Compound, Symmetry, Case, Theory, Remark, Result, measured
InBi on Si(001), -, -, DFT-r2SCAN, -, interface energy 0.80 J/m2, -
scandium molybdenum carbide (ScMoC2), P63/mmc, spin-orbit: if heavy, "phonons alone in r2SCAN, at 300 K", -, "phonon-limited electrical resistivity at 300 K (r2SCAN, including any spin-orbit correction) 114.12 uOhm cm; conduction-electron mean free path at 300 K calculated with r2SCAN plus any correction for spin-orbit interaction 1.2 nm", -
intermetallic TaNiPt6, Fmmm, -, DFT-r2SCAN, -, largest sphere-integrated spin magnetisation 0.74 Bohr magnetons, -
intermetallic CrPd2Pt, P4/mmm, -, DFT-r2SCAN, -, interband ε2 at 3 eV 12; interband ε2 at 5 eV 6.8, -
Ca3Ni4Zn4, I-43m, -, DFT-r2SCAN, -, single-crystal elastic constant C11 117 GPa; single-crystal elastic constant C12 58.7 GPa; single-crystal elastic constant C44 32.1 GPa, -
wurtzite ZnS, P63mc, +1.2% shear strain between [1-100] and [11-20], DFT (LDA), -, hole effective mass mh* harmonically averaged over directions 0.459 m0; energy relative to the unstrained structure 0.296 meV atom⁻¹; shear stress σs 0.437 GPa, "unstrained ZnS (P63mc): hole mass = 0.49 m_e (in the basal plane, top)"
Nb19Ge5, P2/m, (023) surface, DFT-r2SCAN, -, surface energy γ 2.15 J/m2, -
SrIrPdGaSn, P4/nmm, -, DFT-r2SCAN, -, intensity reflection coefficient at 450 nm 49 %; intensity reflection coefficient at 550 nm 59 %; intensity reflection coefficient at 633 nm 62 %; intensity reflection coefficient at 650 nm 63 %, -
intermetallic ScAg2Al3, P6/mmm, -, DFT-PBEsol, -, lowest zone-centre optic mode frequency (negative when imaginary) -53.77 cm⁻¹, -
magnesium cadmium selenide (MgCd3Se4), C2/m, -, DFT-PBEsol, -, E_form -0.65 eV/atom, -
cobalt silicide (Co3Si), I-4, -, "PBEsol+DMFT at 600 K with a fixed double counting, paramagnetic", -, energy gap from paramagnetic DMFT 0.0 eV; m*/m_band (DMFT) 1.91; DMFT Sommerfeld coefficient Cel/T per formula unit 49.3 mJ/(mol K²); largest instantaneous local magnetic moment along one axis from DMFT 1.55 Bohr magnetons; largest long-lived local moment along one axis in paramagnetic DMFT 0.70 Bohr magnetons, "Co3Si (phase not stated): band gap = 0 eV (metallic, no gap)"
intermetallic Fe3CoPt2, C2/m, -, DFT-r2SCAN, -, magnetic moment 1.99 μ_B/atom, -
Hf3GaO, Cmcm, (131) surface, DFT-r2SCAN, -, surface energy γ 1.86 J/m2, -
magnesium tellurite (MgTeO3), R-3, -, r2SCAN+rVV10, -, calculated smallest direct gap 4.00 eV, -
intermetallic VPt9Zn2, P4/mmm, -, DFT-r2SCAN, "metallic, and in good metals electrons carry most of the heat", Pugh's ductility index (B/G) 2.58; longitudinal sound velocity vL 4.50 km/s; vt 2.28 km/s; mean sound velocity vm 2.55 km/s; characteristic Debye temperature Θ 310 K; lower limit of lattice thermal conductivity 0.84 W/m-K, -
scandium chromium boride (ScCrB4), Pbam, -, r2SCAN + spin-orbit coupling, -, orbital contribution to the Cr magnetic moment with spins oriented along the a axis -0.013 Bohr magnetons; orbital magnetic moment of chromium with spins along the b axis -0.013 Bohr magnetons, -